1. C12H9FN2O (Cc): r2SCAN+rVV10 formation energy -0.2 eV per atom
2. Sc$_{3}$SeBr$_{4}$Cl$_{3}$ (P3m1, trigonal): r2SCAN+rVV10 formation energy -2.1 eV per atom
3. Ti$_{5}$Ge$_{3}$ (P6$_{3}$/mcm, hexagonal): DFT-r2SCAN formation energy -0.8 eV per atom; vs experimental value: formation enthalpy -558.4 kJ/mol, or -0.7234 eV/atom (powder, 298 K, Knudsen effusion mass spectrometry)
4. ZrTaZn (Imma): DFT-HSE06 formation energy 0.0 eV per atom
5. Zr2RhPd (Pmc21): DFT-r2SCAN formation energy -0.8 eV per atom
6. Rb2Ba2HfNb2O10 (Cmcm): DFT-r2SCAN formation energy -3.1 eV per atom
7. Bi$_{24}$MoSb$_{7}$Te$_{48}$ (Cm, monoclinic): r2SCAN+rVV10 formation energy -0.2 eV per atom
8. Ta2C (Pnma): AM05 (remark: doubtful: it includes the strain energy of another functional's geometry) formation energy -0.6 eV per atom; vs experimental value: Ta2C (P-3m1): formation enthalpy -200.4 kJ/mol (powder, 298 K, torsion-effusion CO equilibrium pressures at 1740-1900 K)
9. ilmenite-type MnIrO$_{3}$: DFT-r2SCAN (remark: not the ground state) formation energy -1.3 eV per atom
10. delta′-strontium metasilicate (P2$_{1}$/c, monoclinic): DFT-r2SCAN formation energy -3.2 eV per atom; vs experimental value: SrSiO3 (C2/c): formation enthalpy -1633.9 kJ/mol (298 K)
11. Hf2SiNi4Ge4 (Immm): DFT-HSE06 formation energy -0.4 eV per atom
12. RbMgAsI$_{6}$ (P312, trigonal): r2SCAN+rVV10 formation energy -0.8 eV per atom
13. Ba2YbTaO6 (Fm-3m): DFT-r2SCAN formation energy -3.4 eV per atom
14. YAg3O4 (Pm-3n): DFT-r2SCAN formation energy -1.1 eV per atom
15. LaHf$_{2}$Rh$_{2}$ (I4/mmm, tetragonal): DFT-r2SCAN formation energy -0.7 eV per atom
16. Y$_{3}$RhIn$_{2}$Al$_{3}$ (P$\bar{6}$2m, hexagonal): DFT-r2SCAN formation energy -0.7 eV per atom
17. Fr$_{4}$OCl$_{2}$ (I4/mmm, tetragonal): r2SCAN+D4 formation energy -1.7 eV per atom
18. KSbCl$_{4}$ (C2/m, monoclinic): SevenNet-0+D3(BJ) (machine-learned potential) formation energy -1.4 eV per atom
19. Ti$_{2}$CoP (Amm2, orthorhombic): SCAN+rVV10 (remark: doubtful: it includes the strain energy of another functional's geometry) formation energy -0.9 eV per atom
20. GdUSe4 (Imm2): DFT-r2SCAN formation energy -1.7 eV per atom
21. YGeCl5 (C2/c): r2SCAN+rVV10 formation energy -1.9 eV per atom
22. TiReSe$_{2}$Te$_{2}$ (C2/m, monoclinic): r2SCAN+D3(BJ) formation energy -0.6 eV per atom
23. Mg$_{2}$Ni$_{2}$RhO$_{6}$ (C2/m, monoclinic): r2SCAN+U formation energy -1.8 eV per atom
24. La2Ir4AuAs3 (P-4m2): DFT-r2SCAN formation energy -0.7 eV per atom